Calculated properties

formula & symmetry & functional & result & measured \\
\hline
Y6NiAs2 & P-62m & DFT (r2SCAN) & modulus of elasticity in shear 39.0 GPa; tensile modulus 98.3 GPa; Poisson's coefficient ν 0.26; D$_{calc}$ 5.54 g cm⁻³; bulk modulus −V(∂P/∂V) 68.2 GPa; universal anisotropy index A^U 0.17 & - \\
TaNb2Mo & I4/mmm & DFT (r2SCAN) & modulus of elasticity in shear 45.4 GPa; tensile modulus 127 GPa; Poisson's coefficient ν 0.39; D$_{calc}$ 11.1 g cm⁻³; bulk modulus −V(∂P/∂V) 201 GPa; universal anisotropy index A^U 0.84 & - \\
La2MgIr3Si4 & P-4m2 & DFT (r2SCAN) & modulus of elasticity in shear 55.5 GPa; tensile modulus 147 GPa; Poisson's coefficient ν 0.33; D$_{calc}$ 8.95 g cm⁻³; bulk modulus −V(∂P/∂V) 142 GPa; universal anisotropy index A^U 0.39 & - \\
N$_{2}$Ti$_{5}$ & C2/c & DFT (r2SCAN) & modulus of elasticity in shear 97 GPa; tensile modulus 247 GPa & - \\
Cu$_{7}$Pt$_{3}$ & C2/m & DFT (r2SCAN) & modulus of elasticity in shear 60.5 GPa; tensile modulus 164 GPa; Poisson's coefficient ν 0.36; D$_{calc}$ 13.4 g cm⁻³; bulk modulus −V(∂P/∂V) 195 GPa; universal anisotropy index A^U 1.7 & - \\
Al$_{4}$Gd$_{2}$MnSi$_{2}$ & I4/mmm & DFT (r2SCAN) & modulus of elasticity in shear 59 GPa; tensile modulus 144 GPa & - \\
AlHfIr$_{2}$ & I4/mmm & DFT (r2SCAN) & modulus of elasticity in shear 115 GPa; tensile modulus 298 GPa; Poisson's coefficient ν 0.29; D$_{calc}$ 15.8 g cm⁻³; bulk modulus −V(∂P/∂V) 237 GPa; universal anisotropy index A^U 0.38 & - \\
Cr$_{5}$O$_{14}$Sr$_{5}$ & R$\bar{3}$m & r2SCAN+U & modulus of elasticity in shear 68 GPa & - \\
HoNiSi2 & Cmcm & DFT (r2SCAN) & modulus of elasticity in shear 72.9 GPa; tensile modulus 185 GPa; Poisson's coefficient ν 0.27; D$_{calc}$ 7.31 g cm⁻³; bulk modulus −V(∂P/∂V) 134 GPa; universal anisotropy index A^U 0.29 & - \\
GeLaRh & I4$_{1}$md & DFT (r2SCAN) & modulus of elasticity in shear 22.5 GPa; tensile modulus 62.9 GPa; Poisson's coefficient ν 0.40; D$_{calc}$ 7.69 g cm⁻³; bulk modulus −V(∂P/∂V) 100 GPa; universal anisotropy index A^U 0.57 & - \\
rutile-type O$_{2}$Ta & - & DFT (r2SCAN) & modulus of elasticity in shear 115 GPa; tensile modulus 302 GPa & - \\
Zr2Ni2H5 & Amm2 & DFT (r2SCAN) & modulus of elasticity in shear 68 GPa; tensile modulus 179 GPa & - \\
Ir$_{5}$RhSc$_{6}$ & Cmmm & DFT (r2SCAN) & modulus of elasticity in shear 73.3 GPa; tensile modulus 193 GPa; Poisson's coefficient ν 0.32; D$_{calc}$ 11.1 g cm⁻³; bulk modulus −V(∂P/∂V) 176 GPa; universal anisotropy index A^U 0.14 & - \\
Ge$_{6}$Mn$_{6}$Sc & P6/mmm & DFT (r2SCAN) & modulus of elasticity in shear 101 GPa; tensile modulus 243 GPa & - \\
YSn & Cmcm & DFT (r2SCAN) & modulus of elasticity in shear 40.0 GPa; tensile modulus 100 GPa; Poisson's coefficient ν 0.25; D$_{calc}$ 6.23 g cm⁻³; bulk modulus −V(∂P/∂V) 68.2 GPa; universal anisotropy index A^U 0.42 & - \\
U3F12·H2O & Cm & r2SCAN+U & modulus of elasticity in shear 40.0 GPa; tensile modulus 103 GPa; Poisson's coefficient ν 0.29; D$_{calc}$ 6.63 g cm⁻³; bulk modulus −V(∂P/∂V) 81.1 GPa; universal anisotropy index A^U 0.57 & - \\
InPm$_{2}$Te & Cmcm & DFT (r2SCAN) & modulus of elasticity in shear 33 GPa; tensile modulus 84 GPa & - \\
SnH$_{3}$CPO$_{3}$ & P2$_{1}$/c & r2SCAN+rVV10 & modulus of elasticity in shear 12 GPa; tensile modulus 29 GPa & - \\
GeTe & P6$_{3}$mc & r2SCAN+rVV10 & modulus of elasticity in shear 20 GPa; tensile modulus 50 GPa & GeTe (R3m): shear modulus 20 GPa (resonant ultrasound spectroscopy at room temperature); GeTe (rhombohedral, R3m): Young's modulus 58.5 GPa (ceramic, 300 K, derived from ultrasonic sound velocities) \\
Ir$_{3}$Si$_{5}$Zr$_{2}$ & Ibam & DFT (r2SCAN) & modulus of elasticity in shear 80 GPa; tensile modulus 212 GPa & - \\
MgNi$_{3}$Si$_{2}$ & P6$_{3}$/mmc & DFT (r2SCAN) & modulus of elasticity in shear 73.5 GPa; tensile modulus 187 GPa; Poisson's coefficient ν 0.27; D$_{calc}$ 5.80 g cm⁻³; bulk modulus −V(∂P/∂V) 126 GPa; universal anisotropy index A^U 0.52 & - \\
AlGe$_{2}$Ru$_{3}$Sc$_{3}$ & P$\bar{6}$2m & DFT (r2SCAN) & modulus of elasticity in shear 87.7 GPa; tensile modulus 221 GPa; Poisson's coefficient ν 0.26; D$_{calc}$ 7.02 g cm⁻³; bulk modulus −V(∂P/∂V) 155 GPa; universal anisotropy index A^U 0.14 & - \\
ILi & P6$_{3}$mc & r2SCAN+rVV10 & modulus of elasticity in shear 5.4 GPa; tensile modulus 14.6 GPa; Poisson's coefficient ν 0.36; D$_{calc}$ 3.46 g cm⁻³; bulk modulus −V(∂P/∂V) 17.1 GPa; universal anisotropy index A^U 0.08 & ILi (Fm-3m): Poisson's ratio 0.264 (single crystal, 300 K), density 4.06 g/cm³ (298 K); ILi (NaCl structure, Fm-3m): Young's modulus 27.45 GPa (polycrystal, 298 K, Voigt-Reuss-Hill average of single-crystal constants, from single-crystal elastic constants); ILi (rock salt, Fm-3m): shear modulus 10.89 GPa (single crystal, 295 K, Hill average of single-crystal constants, ultrasonic pulse), bulk modulus 18.83 GPa (single crystal, from stiffness constants) \\
As$_{2}$Cu$_{3}$Sr & C2/m & r2SCAN+rVV10 & modulus of elasticity in shear 38 GPa; tensile modulus 97 GPa & - \\